Formula & Space group & Functional & Result & expt. \\
\hline
monoclinic iron copper phosphide (FeCuP6) & C2/m & DFT-r2SCAN & states at the Fermi level 0.32 per eV per atom & - \\
orthorhombic Ba2FeSbS5 & Pnma & r²SCAN+rVV10 & volume 26.5 Å³ per atom & volume 26.59 Å³/atom (293 K, diffraction) \\
triclinic MgGaAlTeSe3 & P1 & r²SCAN+rVV10 & mean electron mass 0.29 electron masses & - \\
orthorhombic barium mercury antimonide (Ba2HgSb2) & Cmc21 & r²SCAN+rVV10 shifted to the HSE06 gap & calculated onset above band gap 0.14 eV; onset of direct absorption at 10 per μm 1.74 eV; direct absorption at 589 nm 25 per μm; efficiency of an ideal solar cell 0.5 μm thick by direct absorption 15.0 % & - \\